Computed values

Cu3Au-type InNi$_{3}$ | PBEsol | enthalpy of formation -0.1 eV/atom; vs experiment: InNi3 (P63/mmc): formation enthalpy = -47.1 kJ/mol (at 298 K)